We ran DFT-r2SCAN on Fr2PbF6 (space group P-3m1) and found that its hole effective mass in the ab plane is 19 m_0 and its c-axis hole mass m$_{h}$,c is 8.8 m_0.
We ran PET-OMAD-S+D3(BJ) (machine-learned potential) on monoclinic YAlCl$_{6}$ (space group No. 5) and found that its formation enthalpy is -2.0 eV/atom.
We ran r²SCAN+rVV10 with HSE06 band edges on rhombohedral KErS$_{2}$(0001)/orthorhombic Ag$_{3}$PS$_{4}$(100) (remark: 4f levels left out) and found that its band offset VBM(KErS$_{2}$) − VBM(Ag$_{3}$PS$_{4}$) is 0.772 eV and its band offset CBM(KErS$_{2}$) − CBM(Ag$_{3}$PS$_{4}$) is 1.67 eV.
When tetragonal BaAu$_{2}$ZnAl (space group No. 119) is calculated with DFT-r2SCAN, the Zn quadrupolar coupling magnitude is 7.81 MHz, the position of the highest-frequency peak in the zinc NQR spectrum is 2.34 MHz, the principal EFG component V$_{zz}$ at the Al site is -1.13 ×10²¹ V/m², the quadrupole asymmetry parameter for aluminum is 0.00, the Al quadrupolar coupling magnitude is 4.01 MHz and the position of the highest-frequency peak in the aluminum NQR spectrum is 1.20 MHz.
When trigonal KNaTcBr$_{6}$ (space group No. 163) is calculated with r²SCAN+rVV10, the Na quadrupolar coupling magnitude is 0.773 MHz, the position of the highest-frequency peak in the sodium NQR spectrum is 0.387 MHz, the principal EFG component V$_{zz}$ at the Tc site is -0.32 ×10²¹ V/m², the quadrupole asymmetry parameter for technetium is 0.04, the Tc quadrupolar coupling magnitude is 1.01 MHz and the position of the highest-frequency peak in the technetium NQR spectrum is 0.168 MHz.
We ran r²SCAN+rVV10 on monoclinic CsFe$_{4}$HC$_{13}$O$_{13}$ (space group No. 9) and found that its elastic stiffness constant C$_{44}$ is 6.0 GPa, its elastic stiffness constant C$_{55}$ is 9.8 GPa, its elastic stiffness constant C$_{66}$ is 1.9 GPa, its elastic stiffness constant C$_{15}$ is 0.2 GPa, its elastic stiffness constant C$_{25}$ is -0.6 GPa and its elastic stiffness constant C$_{35}$ is 1.2 GPa.
When SrPt3O4 (space group Pm-3n) is calculated with DFT-r2SCAN, the interband imaginary permittivity ε″ at 0.5 eV is 25, the interband imaginary permittivity ε″ at 0.75 eV is 13, the interband imaginary permittivity ε″ at 1 eV is 29, the interband imaginary permittivity ε″ at 1.25 eV is 11, the interband imaginary permittivity ε″ at 1.5 eV is 12 and the interband imaginary permittivity ε″ at 2 eV is 12.
We ran r²SCAN+U+rVV10 on orthorhombic Mo$_{2}$O$_{5}$ (space group No. 59) and found that its E$_{hull}$ is 63 meV per atom and its mass density is 4.75 g/cc.
When orthorhombic Cu$_{2}$NiTeO$_{6}$ (100) (space group No. 24) is calculated with r²SCAN+U, the surface energy σ is 1.4 J m⁻².
When tetragonal Zr$_{5}$NiZn$_{4}$ (space group No. 123) (ε$_{biax}$ = +1.6% in the (001) plane) is calculated with DFT-r2SCAN (remark: doubtful: the average over energy may be far from the value at the Fermi level itself, and can even change the other way), the electronic DOS in a window of about ±0.2 eV centered on the Fermi energy is 0.724 states/eV per atom.
We ran DFT-r2SCAN on hexagonal Pd$_{2}$Ge (space group No. 189) (remark: metallic, and in good metals electrons carry most of the heat) and found that its electronic heat conductivity λ$_{e}$ at 300 K by the Wiedemann–Franz–Lorenz law is 44 W/m-K, its bulk modulus divided by modulus of rigidity is 3.90, its longitudinal wave velocity is 4.63 km s⁻¹, its shear-wave speed c$_{s}$ is 2.02 km s⁻¹, its v$_{m}$ is 2.28 km s⁻¹, its T$_{Debye}$ is 275 K and its theoretical minimum κ$_{L}$ is 0.79 W/m-K.
When tetragonal Cu$_{3}$Ag$_{4}$ (space group No. 139) is calculated with DFT-r2SCAN, the worst-axis ρ$_{0λ}$ is 9.47 ×10⁻¹⁶ Ω m².
When hexagonal LaTiClF$_{6}$ (space group No. 194) is calculated with DFT-r2SCAN, the mass density is 3.78 g/cc, the energy relative to competing phases is -13 meV per atom and the cohesion energy is 5.49 eV/atom.
When tetragonal TaNbS (space group No. 129) is calculated with DFT-r2SCAN, the intraband plasma frequency is 3.30 eV, the RMS Fermi velocity is 3.38 ×10⁵ m/s, the product of resistivity and mean free path is 18.5 ×10⁻¹⁶ Ω m², the lowest plasma frequency ω$_{p}$ is 2.19 eV, the ω$_{p}$,max is 3.73 eV and the ρ × λ (best axis) is 14.6 ×10⁻¹⁶ Ω m².
When Sc2AgAl3 (space group P-6m2) is calculated with DFT-r2SCAN, the L* value is 77, the CIELAB a* is 3, the CIELAB b* (+ yellow, − blue) is 13 and the metric chroma C*$_{ab}$ is 13.
We ran LAK on anatase TiO2 (space group I41/amd) (-0.5% uniaxial strain along [100]) and found that its atomic volume is 12 Å³ per atom. In experiments on unstrained TiO2 (I41/amd), the volume is 11.36 Å³/atom (diffraction).
We ran DFT-HSE06 on monoclinic K$_{2}$CeSc$_{2}$S$_{6}$ (space group No. 12) and found that its calculated lowest direct bandgap is 2.58 eV and its bandgap calculated with spin–orbit coupling (SOC) is 2.37 eV.
We ran r²SCAN+U+rVV10 on triclinic TlVHCl$_{6}$ (space group No. 1) and found that its effective valence band density of states (300 K) is 1e+20 per cm³, its energy separation to the next valence band of the same spin is 0.65 eV and its energy spacing ΔE between the α- and β-spin valence-band tops is 0.56 eV.
We ran vdW-DF2 on orthorhombic CaZnO$_{2}$ (space group No. 59) (ε$_{biax}$ = -1.2% in the (001) plane) (remark: doubtful) and found that its hole eff. mass (directional harmonic avg.) is 0.899 m_0.
When holes in BiAsSe3 (space group R3m) is calculated with HSE06 + SOC, the thermopower at 900 K for a doping level of 1e+19 cm⁻³ is 357 μV/K, the thermopower at 900 K for a doping level of 1e+20 cm⁻³ is 295 μV/K and the thermopower at 900 K for a doping level of 1e+21 cm⁻³ is 126 μV/K.
When orthorhombic Ba$_{6}$Bi$_{3}$O (space group No. 36) is calculated with r²SCAN+rVV10, the formation enthalpy is -1.4 eV/atom.
We ran DFT-r2SCAN on In2SeS2 (space group P-3m1) and found that its formation enthalpy is -0.7 eV/atom.
We ran DFT-r2SCAN on ScNiZn2 (space group Cmcm) and found that its atomic volume is 15 Å³ per atom.
When cubic BaSi$_{6}$ (space group No. 229) is calculated with DFT-r2SCAN, the compression modulus is 77 GPa.